Calculations on AlMo₄S₈ in R3m, rhombohedral with DFT-HSE06 yield a computed least direct gap of 1.11 eV. With DFT-HSE06, we obtain for TlFeCrS3 in P21/m a computed least direct gap of 0.22 eV. With DFT-HSE06, we obtain for NdZnPO in R-3m (remark: 4f levels left out) a computed least direct gap of 2.06 eV. With DFT-HSE06, we obtain for Sm₂GeO₅ in Pnma, orthorhombic (remark: 4f levels left out) a computed least direct gap of 5.52 eV. With DFT-r2SCAN, we obtain for dizinc pyrophosphate in C2, monoclinic a computed least direct gap of 5.00 eV. Calculations on gold(II) fluoride in Cmce, orthorhombic with DFT-HSE06 yield a computed least direct gap of 2.50 eV and a computed band gap with spin-orbit coupling of 2.10 eV. With DFT-HSE06, we obtain for La₃SbN₂ in Pmmn, orthorhombic a computed least direct gap of 0.22 eV. When Ag2BiO3 (Pnn2) is measured, the optical gap is 1.25 eV (roughly, at an unstated temperature, by spectroscopic ellipsometry, on a polycrystal). Calculations on Ag₂BiO₃ in Pnn2, orthorhombic with GW (G0W0 from r2SCAN) yield a computed least direct gap of 1.52 eV, a quasiparticle weight at valence top of 0.72, a quasiparticle weight at conduction bottom of 0.74, a computed band gap with spin-orbit coupling of 1.48 eV and a computed least direct gap with spin-orbit coupling of 1.48 eV. Calculations on Ba₈As₅H in C2, monoclinic with DFT-HSE06 yield a computed least direct gap of 1.89 eV. Calculations on Tl₂CdGeTe₄ in I-42m, tetragonal with DFT-HSE06 yield a computed least direct gap of 1.01 eV, a computed band gap with spin-orbit coupling of 0.82 eV, a density of 6.96 g/cm³ and an energy above competing phases of 0 meV/atom. With DFT-HSE06, we obtain for LiPr₂RhO₆ in P2₁/c, monoclinic (remark: 4f levels left out) a computed least direct gap of 1.40 eV. Calculations on C₁₈H₂₈FeN₁₄O₂Se₂ in P-1, triclinic with DFT-HSE06 yield a computed least direct gap of 4.01 eV and a computed band gap with spin-orbit coupling of 3.99 eV.